DFT results

According to DFT (r2SCAN), ZnRuBaH6 [P312] has an E_f of -0.3 eV atom⁻¹.
According to TPSS, AlScY2N4 [I-4m2] (remark: doubtful: it includes the strain energy of another functional's geometry) has an E_f of -1.5 eV atom⁻¹.
According to r2SCAN+rVV10, SnAu4Sr2Sb3 [P-4m2] has an E_f of -0.6 eV atom⁻¹.
At the DFT (r2SCAN) level, Ti2NbMo5 [I4/mmm] shows an E_f of -0.1 eV atom⁻¹.
According to DFT (r2SCAN), AlMgSi [Pnma] has an E_f of 0.0 eV atom⁻¹.
At the DFT (LDA) level, L12 Rh3Hf shows an E_f of -0.7 eV atom⁻¹.
According to MACE-MPA-0 (machine-learned potential), SnNi6Fe5 [C2/m] has an E_f of 0.0 eV atom⁻¹.
According to PET-OMat-S (machine-learned potential), Pd2Mo2GeSi [Pmc21] has an E_f of -0.3 eV atom⁻¹.
According to SevenNet-0 (machine-learned potential), Y5C [R-3m] has an E_f of -0.2 eV atom⁻¹.
According to DFT (r2SCAN), Sr3BiO6 [R-3] has an E_f of -2.2 eV atom⁻¹.
According to r2SCAN+rVV10, C32H16Cl2N8Sn [P-1] has an E_f of 0.0 eV atom⁻¹.
According to DFT (r2SCAN), PaK2RbF8 [I-4m2] has an E_f of -3.7 eV atom⁻¹.
At the DFT (r2SCAN) level, CoEr2Ge2 [C2/m] shows an E_f of -0.8 eV atom⁻¹.
According to r2SCAN+rVV10, AgMg2GeSe4 [I-42m] has an E_f of -0.7 eV atom⁻¹.
At the AM05 level, Pt2Sr2Si3Ge3 [C2] shows an E_f of -0.7 eV atom⁻¹.
According to r2SCAN+D4, FeOCl [Pmmn] has an E_f of -1.5 eV atom⁻¹. When it is measured, the formation enthalpy is -411 kJ/mol, or -1.42 eV/atom (powder, 298.15 K, HCl solution calorimetry).
At the DFT (r2SCAN) level, Pb2ZrTiO6 [P4mm] shows an E_f of -2.6 eV atom⁻¹.
According to DFT-PBEsol, SnThNa2S4 [P2/m] has an E_f of -1.4 eV atom⁻¹.
At the r2SCAN+rVV10 level, LaAsSe [I4/mmm] shows an E_f of -1.7 eV atom⁻¹.
According to DFT (r2SCAN), Co2CrTi3 [Cmmm] has an E_f of -0.2 eV atom⁻¹.
At the AM05 level, GaInCdTe2S2 [P1] (remark: doubtful: it includes the strain energy of another functional's geometry) shows an E_f of -0.5 eV atom⁻¹.
According to DFT-PBEsol, Ru3V2 [I4/mmm] has an E_f of -0.1 eV atom⁻¹.
At the DFT (r2SCAN) level, Zr3In2Te6 [C2/m] (no spin) shows an E_f of -0.8 eV atom⁻¹.
At the DFT (r2SCAN) level, Zr2Y2N3 [C2/m] shows an E_f of -1.7 eV atom⁻¹.
According to r2SCAN+rVV10, BaAs2 [Pc] has an E_f of -1.0 eV atom⁻¹.
According to PET-OMAD-S (machine-learned potential), TeSe [Fm-3m] has an E_f of 0.0 eV atom⁻¹.
At the DFT (r2SCAN) level, IrRuCaGe2 [I-4m2] shows an E_f of -0.7 eV atom⁻¹.
According to DFT (r2SCAN), Ga4CuMg3 [P4/mmm] has an E_f of -0.1 eV atom⁻¹.
According to DFT (r2SCAN), InZnDy [P63/mmc] has an E_f of -0.5 eV atom⁻¹.
According to DFT (LDA), GaV [Cmcm] has an E_f of -0.2 eV atom⁻¹.
According to r2SCAN+SOC, In3AlP3As [Amm2] has an E_f of -0.5 eV atom⁻¹.
At the DFT (r2SCAN) level, InMg2Sr [Cmcm] shows an E_f of -0.3 eV atom⁻¹.